With r2SCAN, we obtain for SrAg4Si2 [Cmmm] a reflectivity (450 nm) of 50 %, a reflectivity (550 nm) of 52 %, a reflectivity (633 nm) of 53 % and a reflectivity (650 nm) of 53 %.

With HSE06, we obtain for TeO3 [R-3c] (+2.4% biaxial strain in the (0001) plane) a theoretical band-gap energy of 2.8 eV. Measurements on unstrained TeO3 (VF3-type rhombohedral (phase I, beta-TeO3), R-3c) find a band gap of 3.25 eV (powder).

Calculations on Cd3MgS4 [R3m, rhombohedral] with HSE06 yield a theoretical band-gap energy of 2.5 eV.

With r²SCAN+rVV10, we obtain for SnZrK2Se4 [P2/m, monoclinic] a dNN(Zr–Se) of 2.69 Å, a dNN(Sn–Se) of 2.93 Å and a dNN(K–Se) of 3.17 Å.